[DFT-PBEsol] Heusler LiAg2Sn: lattice parameter along the a axis = 6.549 angstrom, ρ = 8.072 g/cm3, average nearest-neighbor distance = 2.836 angstrom; vs experimental value: a = 6.592 Å (293 K, diffraction)
[DFT-r2SCAN] bcc sodium, at 2 GPa: λep = 0.115, 300 K electron mean free path = 62.42 nm; vs experimental value: Na (Im-3m) at ambient pressure: electron–phonon coupling constant 0.16 (empirical, from tunnelling, Tc and specific heat)
[DFT-PBE] ordered Cd0.5Hg0.5Se in P3m1, neutral cadmium antisite on the mercury site (Cd_Hg), 36-atom cell: average outward relaxation of the first-neighbor shell around the defect = -0.020 angstrom, largest atomic shift in the host crystal = 0.022 angstrom
[DFT-PBEsol] Ge3C in P-4m2: elastic stiffness coefficient c33 = 182.8 GPa, elastic stiffness coefficient c44 = 83.65 GPa, Poisson's ratio (Voigt–Reuss–Hill average) = 0.238, Vickers hardness (empirical model) = 9.725 GPa, longitudinal wave velocity of the polycrystalline aggregate = 5.750 km s⁻¹, transverse elastic wave velocity in the polycrystal = 3.370 km s⁻¹
[PBE+D3(BJ)] TaMoSSe3 in P3m1, P substituting for Se (site 2 of 3), 1 in 12: density of states within about 0.4 eV of the Fermi energy = 0.464 states/eV per atom
[DFT-PBE] copper chromium disulfide (CuCrS2) in R-3m (remark: doubtful: it includes the strain energy of another functional's geometry): enthalpy of formation = -0.50 eV/atom
[r²SCAN+rVV10] MgTeSe in P213: ρ = 5.00 g/cm3, signed distance to the hull of all other phases (positive above) = 126 meV atom⁻¹, cohesive energy per atom = 3.20 eV/atom
[G0W0@r²SCAN] BeAl2SiP4 in Pc, start: r²SCAN: smallest direct quasiparticle gap from G0W0 on top of r2SCAN = 2.63 eV, energy difference between the lowest direct and fundamental quasiparticle gaps (G₀W₀, r²SCAN starting point) = 0.22 eV
[DFT-PBEsol] thallium bismuth telluride (TlBiTe2) in R-3m: frequency of the lowest Γ-point optical mode (negative values denote imaginary frequencies) = 49.17 cm⁻¹, orientation-averaged phonon thermal conductivity at 300 K = 1.327 W/(m·K), lattice thermal conductivity perpendicular to the c axis at 300 K = 1.349 W/(m·K), lattice thermal conductivity κL along c at 300 K = 1.284 W/(m·K), average lattice thermal conductivity of the isotopically pure crystal at 300 K = 1.329 W/(m·K)
[an independent-particle absorption spectrum (r²SCAN+rVV10, shifted to G0W0's gap)] K2SnGeH6 in Pm, gap: G0W0, wavelength: 1550, thickness: 500: Abbe number = 15.4
[VASP (PBE+U)] 10-nm-thick Ca-doped Ga19In17N36: defect energy level relative to the valence band maximum = 0.4879 eV, nonradiative electron capture barrier = 0.359 eV, common logarithm of the Shockley–Read–Hall recombination lifetime = -5.28 s, log10 of the internal quantum efficiency (IQE) at 10 A/cm² = 1.90 %
[revPBE] ilmenite-type magnesium metastannate in R-3: me* = 0.31 m_0
[RPBE] AlB2-type TiB2 in P6/mmm, -4.5% biaxial strain in the (0001) plane: density of states within about 0.2 eV of the Fermi energy = 0.117 states/eV per atom, intraband plasma frequency ωp (isotropic average) = 3.947 eV, intraband plasma frequency ωp (E ∥ ab) = 3.967 eV, ωp ∥ c = 3.907 eV, direction-averaged ρλ = 21.70 10⁻¹⁶ Ω m², ρ0λ within the basal plane = 21.21 10⁻¹⁶ Ω m²
[WC] magnesium metagermanate ilmenite, silver atom occupying a magnesium lattice site (Ag_Mg), 1 in 8: M_tot per cell = 1 Bohr magnetons, highest spin moment of any atom = 0.404 Bohr magnetons
[HSEsol] Cs4Sb2Br3Cl9 in R3m: ρ = 3.81 g/cm3, signed distance to the hull of all other phases (positive above) = 15 meV atom⁻¹
[DFT-r2SCAN] yttrium gold silicide (YAu4Si2) in Cmmm: V/N = 18.2 Å3/atom
[DFT-PBE] RhAl2B in P63/mmc: ρ = 5.33 g/cm3, signed distance to the hull of all other phases (positive above) = 386 meV atom⁻¹, cohesive energy per atom = 4.93 eV/atom, electronic density of states at the Fermi level N(EF) = 0.31 per eV per atom
[DFT-r2SCAN] MoAl5B2C2 in P3m1: bulk modulus B0 = 161 GPa
[r²SCAN+rVV10] uranium palladium antimonide (UPdSb) in P63/mmc: magnitude of the spin polarisation of the Fermi-level density of states = 96 %
[DFT-PBEsol] CsCl-type BePd: Poisson's ratio (Voigt–Reuss–Hill average) = 0.334, longitudinal wave velocity of the polycrystalline aggregate = 5.762 km s⁻¹, transverse elastic wave velocity in the polycrystal = 2.877 km s⁻¹, Debye temperature derived from elastic moduli = 432.5 K
[HSE06@PBE] yttrium oxide (Y2O3) in Pbcn: calculated minimum vertical band gap = 6.145 eV; vs experimental value: Y2O3 (Ia-3): band gap 5.5 eV
[DFT (LDA)] W-Ni compound W3Ni in Pm-3m: density of states within about 0.2 eV of the Fermi energy = 0.746 states/eV per atom, mean Fermi velocity ⟨vF⟩ = 5.679 10⁵ m/s, Hill-averaged shear modulus GH = 92.58 GPa, E_Hill = 252.5 GPa, elastic stiffness coefficient c11 = 358.2 GPa, elastic stiffness coefficient c12 = 283.5 GPa
[DFT-r2SCAN] Er-Ni-Sn compound Er2NiSn6 in Cmmm: V/N = 23.8 Å3/atom
[DFT-PBE] wurtzite AlN in P63mc, -2% biaxial strain in the (0001) plane: V/N = 10.3 Å3/atom; vs experimental value: unstrained AlN (P63mc): volume 10.43 Å³/atom (diffraction)
[DFT (LDA)] Na2LiRh3O6 in C2/m: energy of mixing ΔE_mix (reference states: NaRhO2 and LiRhO2, both in space group R-3m) = 14.41 meV atom⁻¹
[DFT-PBE] zirconium titanium boride (ZrTi2B6) in R-3m: V/N = 9.2 Å3/atom
[HSE06@PBE] zinc-blende ZnTe, -0.5% biaxial strain in the (111) plane: calculated electronic band gap = 2.22 eV; vs experimental value: unstrained ZnTe (sphalerite, F-43m): band gap 2.25 eV (at Γ)
[DFT-r2SCAN] magnesium boron nitride (Mg3BN3) in R-3c: calculated electronic band gap = 1.83 eV
[GW (G0W0@PBE)] delafossite copper indium oxide: calculated minimum vertical band gap = 1.908 eV
[DFT-r2SCAN] lithium zirconium antimonide (Li2ZrSb2) in P-3m1: rigidity modulus = 29 GPa, Young's modulus (Y) = 73 GPa
[DFT-HSE06] rubidium thallium aluminum fluoride (Rb2TlAlF6) in Fm-3m: calculated minimum direct energy gap = 6.69 eV, ρ = 4.75 g/cm3, signed distance to the hull of all other phases (positive above) = 12 meV atom⁻¹
[a learned potential, on a structure that the potential relaxed and DFT didn't] MgAlAsO4 in Pnma: equilibrium volume V0 from ML force field relaxation only (no DFT relaxation) = 11.80 Å3/atom, formation energy from a machine-learning potential on its own relaxed structure without DFT relaxation = -2.528 eV/atom, machine-learned force field energy above the hull of competing phases (MLFF-optimised geometry, not optimised by DFT) = 157 meV atom⁻¹